BaPdIn2 (Cmcm) | r²SCAN (remark: metallic, and in good metals electrons carry most of the heat) | ratio of bulk modulus to shear modulus 2.08 | longitudinal speed of sound 3.20 km s⁻¹ | shear sound velocity 1.73 km s⁻¹ | average sound velocity 1.93 km s⁻¹ | Debye temperature TD 191 K | amorphous limit of the lattice thermal conductivity 0.41 W/(m K)
NiPtP (P21/m) | r²SCAN (remark: metallic, and in good metals electrons carry most of the heat) | ratio of bulk modulus to shear modulus 3.23 | longitudinal speed of sound 4.59 km s⁻¹ | shear sound velocity 2.15 km s⁻¹ | average sound velocity 2.42 km s⁻¹ | Debye temperature TD 305 K | amorphous limit of the lattice thermal conductivity 0.89 W/(m K)
Mg4Ag3Zn (R-3m) | r²SCAN (remark: metallic, and in good metals electrons carry most of the heat) | ratio of bulk modulus to shear modulus 2.20 | longitudinal speed of sound 4.37 km s⁻¹ | shear sound velocity 2.32 km s⁻¹ | average sound velocity 2.60 km s⁻¹ | Debye temperature TD 296 K | amorphous limit of the lattice thermal conductivity 0.73 W/(m K)
cubic CdF₃Rb | r²SCAN | ratio of bulk modulus to shear modulus 2.49 | longitudinal speed of sound 4.53 km s⁻¹ | shear sound velocity 2.32 km s⁻¹ | average sound velocity 2.60 km s⁻¹ | Debye temperature TD 299 K | amorphous limit of the lattice thermal conductivity 0.76 W/(m K); vs experiment: longitudinal speed of sound = 4.387 km/s (perovskite (cubic), 298 K, Hill average from single-crystal constants, ultrasonic pulse), transverse speed of sound = 2.274 km/s (cubic perovskite, 298 K, Hill average of single-crystal elastic constants, ultrasonic pulse), Debye temperature = 294.5 K (perovskite (cubic), 298 K, from elastic constants, from room-temperature elastic constants, Hill average)
intermetallic ScRhPdSn (#216) | r²SCAN (remark: metallic, and in good metals electrons carry most of the heat) | ratio of bulk modulus to shear modulus 3.82 | longitudinal speed of sound 4.77 km s⁻¹ | shear sound velocity 2.10 km s⁻¹ | average sound velocity 2.37 km s⁻¹ | Debye temperature TD 275 K | amorphous limit of the lattice thermal conductivity 0.76 W/(m K)
CaGa₂N₄Si (#121) | r²SCAN | ratio of bulk modulus to shear modulus 2.11 | longitudinal speed of sound 7.49 km s⁻¹ | shear sound velocity 4.04 km s⁻¹ | average sound velocity 4.50 km s⁻¹ | Debye temperature TD 591 K | amorphous limit of the lattice thermal conductivity 1.7 W/(m K)
BiCl₅O₂₀Rb₂ (#2) | r²SCAN | ratio of bulk modulus to shear modulus 2.14 | longitudinal speed of sound 2.72 km s⁻¹ | shear sound velocity 1.46 km s⁻¹ | average sound velocity 1.63 km s⁻¹ | Debye temperature TD 195 K | amorphous limit of the lattice thermal conductivity 0.50 W/(m K)
intermetallic YAu₂GaAl (#129) | r²SCAN (remark: metallic, and in good metals electrons carry most of the heat) | ratio of bulk modulus to shear modulus 3.29 | longitudinal speed of sound 4.01 km s⁻¹ | shear sound velocity 1.87 km s⁻¹ | average sound velocity 2.10 km s⁻¹ | Debye temperature TD 232 K | amorphous limit of the lattice thermal conductivity 0.59 W/(m K)
intermetallic Nb₃VMo₄ (#47) | r²SCAN (remark: metallic, and in good metals electrons carry most of the heat) | ratio of bulk modulus to shear modulus 3.04 | longitudinal speed of sound 5.96 km s⁻¹ | shear sound velocity 2.85 km s⁻¹ | average sound velocity 3.20 km s⁻¹ | Debye temperature TD 378 K | amorphous limit of the lattice thermal conductivity 1.0 W/(m K)
intermetallic Ti₅NbNi₄ (#123) | r²SCAN (remark: metallic, and in good metals electrons carry most of the heat) | ratio of bulk modulus to shear modulus 3.36 | longitudinal speed of sound 5.80 km s⁻¹ | shear sound velocity 2.68 km s⁻¹ | average sound velocity 3.02 km s⁻¹ | Debye temperature TD 370 K | amorphous limit of the lattice thermal conductivity 1.1 W/(m K)
Rh4Sn3Sb (Pm) | r²SCAN (remark: metallic, and in good metals electrons carry most of the heat) | ratio of bulk modulus to shear modulus 2.76 | longitudinal speed of sound 4.52 km s⁻¹ | shear sound velocity 2.24 km s⁻¹ | average sound velocity 2.51 km s⁻¹ | Debye temperature TD 282 K | amorphous limit of the lattice thermal conductivity 0.71 W/(m K)
CrSiTe₃ (#148) | r²SCAN+rVV10 | ratio of bulk modulus to shear modulus 1.59 | longitudinal speed of sound 3.20 km s⁻¹ | shear sound velocity 1.87 km s⁻¹ | average sound velocity 2.08 km s⁻¹ | Debye temperature TD 204 K | amorphous limit of the lattice thermal conductivity 0.42 W/(m K); vs experiment: Debye temperature = 254 K (trigonal layered van der Waals, calorimetric, low-temperature heat capacity)
intermetallic Ti₂Pt₃Zn₂ (#166) | r²SCAN (remark: metallic, and in good metals electrons carry most of the heat) | ratio of bulk modulus to shear modulus 5.47 | longitudinal speed of sound 4.09 km s⁻¹ | shear sound velocity 1.57 km s⁻¹ | average sound velocity 1.78 km s⁻¹ | Debye temperature TD 210 K | amorphous limit of the lattice thermal conductivity 0.63 W/(m K)
IrPt6Zn (C2/m) | r²SCAN (remark: metallic, and in good metals electrons carry most of the heat) | ratio of bulk modulus to shear modulus 3.29 | longitudinal speed of sound 4.30 km s⁻¹ | shear sound velocity 2.00 km s⁻¹ | average sound velocity 2.25 km s⁻¹ | Debye temperature TD 273 K | amorphous limit of the lattice thermal conductivity 0.76 W/(m K)
Sr2YAlS5 (Cmc21) | r²SCAN | ratio of bulk modulus to shear modulus 1.81 | longitudinal speed of sound 4.94 km s⁻¹ | shear sound velocity 2.79 km s⁻¹ | average sound velocity 3.10 km s⁻¹ | Debye temperature TD 320 K | amorphous limit of the lattice thermal conductivity 0.70 W/(m K)
intermetallic Sc₆Co₂Cu (#71) | r²SCAN (remark: metallic, and in good metals electrons carry most of the heat) | ratio of bulk modulus to shear modulus 2.58 | longitudinal speed of sound 5.09 km s⁻¹ | shear sound velocity 2.57 km s⁻¹ | average sound velocity 2.88 km s⁻¹ | Debye temperature TD 321 K | amorphous limit of the lattice thermal conductivity 0.80 W/(m K)
TiIrPdAl (I-4m2) | r²SCAN (remark: metallic, and in good metals electrons carry most of the heat) | ratio of bulk modulus to shear modulus 2.59 | longitudinal speed of sound 5.49 km s⁻¹ | shear sound velocity 2.77 km s⁻¹ | average sound velocity 3.11 km s⁻¹ | Debye temperature TD 380 K | amorphous limit of the lattice thermal conductivity 1.0 W/(m K)
Gd₂Te₃ (gadolinium telluride) (#62) | r²SCAN+rVV10 | ratio of bulk modulus to shear modulus 1.87 | longitudinal speed of sound 3.57 km s⁻¹ | shear sound velocity 1.99 km s⁻¹ | average sound velocity 2.22 km s⁻¹ | Debye temperature TD 211 K | amorphous limit of the lattice thermal conductivity 0.43 W/(m K)
YSc2Ni9 (R-3m) | r²SCAN (remark: metallic, and in good metals electrons carry most of the heat) | ratio of bulk modulus to shear modulus 2.33 | longitudinal speed of sound 5.86 km s⁻¹ | shear sound velocity 3.06 km s⁻¹ | average sound velocity 3.42 km s⁻¹ | Debye temperature TD 431 K | amorphous limit of the lattice thermal conductivity 1.2 W/(m K)
AlKO₁₂P₄ (#12) | r²SCAN | ratio of bulk modulus to shear modulus 1.82 | longitudinal speed of sound 5.97 km s⁻¹ | shear sound velocity 3.36 km s⁻¹ | average sound velocity 3.74 km s⁻¹ | Debye temperature TD 460 K | amorphous limit of the lattice thermal conductivity 1.2 W/(m K)
La₃O₁₂Sb₅ (#217) | r²SCAN | ratio of bulk modulus to shear modulus 1.51 | longitudinal speed of sound 4.34 km s⁻¹ | shear sound velocity 2.58 km s⁻¹ | average sound velocity 2.85 km s⁻¹ | Debye temperature TD 327 K | amorphous limit of the lattice thermal conductivity 0.78 W/(m K)
Ru2ZrAl (Fm-3m) | r²SCAN (remark: metallic, and in good metals electrons carry most of the heat) | ratio of bulk modulus to shear modulus 2.40 | longitudinal speed of sound 6.02 km s⁻¹ | shear sound velocity 3.11 km s⁻¹ | average sound velocity 3.49 km s⁻¹ | Debye temperature TD 418 K | amorphous limit of the lattice thermal conductivity 1.1 W/(m K)
FeWCl₅ (iron tungsten chloride) (#15) | r²SCAN+U+rVV10 | ratio of bulk modulus to shear modulus 2.40 | longitudinal speed of sound 2.76 km s⁻¹ | shear sound velocity 1.43 km s⁻¹ | average sound velocity 1.60 km s⁻¹ | Debye temperature TD 167 K | amorphous limit of the lattice thermal conductivity 0.38 W/(m K)
Ni₉Al₂Si (nickel aluminum silicide) (#123) | r²SCAN (remark: metallic, and in good metals electrons carry most of the heat) | ratio of bulk modulus to shear modulus 2.01 | longitudinal speed of sound 6.73 km s⁻¹ | shear sound velocity 3.68 km s⁻¹ | average sound velocity 4.10 km s⁻¹ | Debye temperature TD 553 K | amorphous limit of the lattice thermal conductivity 1.6 W/(m K)
NiMnSe₄ (nickel manganese selenide) (#10) | r²SCAN+rVV10 (remark: metallic, and in good metals electrons carry most of the heat) | ratio of bulk modulus to shear modulus 2.19 | longitudinal speed of sound 3.53 km s⁻¹ | shear sound velocity 1.88 km s⁻¹ | average sound velocity 2.10 km s⁻¹ | Debye temperature TD 232 K | amorphous limit of the lattice thermal conductivity 0.56 W/(m K)
CrO (chromium oxide) (#66) | r²SCAN+U | ratio of bulk modulus to shear modulus 3.88 | longitudinal speed of sound 6.49 km s⁻¹ | shear sound velocity 2.84 km s⁻¹ | average sound velocity 3.21 km s⁻¹ | Debye temperature TD 420 K | amorphous limit of the lattice thermal conductivity 1.3 W/(m K)
intermetallic TiNbV₄ (#216) | r²SCAN (remark: metallic, and in good metals electrons carry most of the heat) | ratio of bulk modulus to shear modulus 8.52 | longitudinal speed of sound 5.50 km s⁻¹ | shear sound velocity 1.75 km s⁻¹ | average sound velocity 2.00 km s⁻¹ | Debye temperature TD 241 K | amorphous limit of the lattice thermal conductivity 0.83 W/(m K)
Ba3ZnIn (Cmcm) | r²SCAN+rVV10 (remark: metallic, and in good metals electrons carry most of the heat) | ratio of bulk modulus to shear modulus 1.52 | longitudinal speed of sound 2.57 km s⁻¹ | shear sound velocity 1.52 km s⁻¹ | average sound velocity 1.69 km s⁻¹ | Debye temperature TD 146 K | amorphous limit of the lattice thermal conductivity 0.26 W/(m K)
intermetallic NiAu₂Zn₂ (#12) | r²SCAN (remark: metallic, and in good metals electrons carry most of the heat) | ratio of bulk modulus to shear modulus 5.19 | longitudinal speed of sound 3.72 km s⁻¹ | shear sound velocity 1.46 km s⁻¹ | average sound velocity 1.65 km s⁻¹ | Debye temperature TD 201 K | amorphous limit of the lattice thermal conductivity 0.62 W/(m K)
BaS₃ (barium sulfide) (#113) | r²SCAN+rVV10 | ratio of bulk modulus to shear modulus 1.60 | longitudinal speed of sound 4.42 km s⁻¹ | shear sound velocity 2.58 km s⁻¹ | average sound velocity 2.86 km s⁻¹ | Debye temperature TD 293 K | amorphous limit of the lattice thermal conductivity 0.63 W/(m K)
C₂SY₆ (#12) | r²SCAN (remark: metallic, and in good metals electrons carry most of the heat) | ratio of bulk modulus to shear modulus 1.85 | longitudinal speed of sound 4.96 km s⁻¹ | shear sound velocity 2.78 km s⁻¹ | average sound velocity 3.09 km s⁻¹ | Debye temperature TD 319 K | amorphous limit of the lattice thermal conductivity 0.70 W/(m K)
Cd₅OS₄ (#119) | r²SCAN | ratio of bulk modulus to shear modulus 4.11 | longitudinal speed of sound 4.19 km s⁻¹ | shear sound velocity 1.79 km s⁻¹ | average sound velocity 2.03 km s⁻¹ | Debye temperature TD 212 K | amorphous limit of the lattice thermal conductivity 0.53 W/(m K)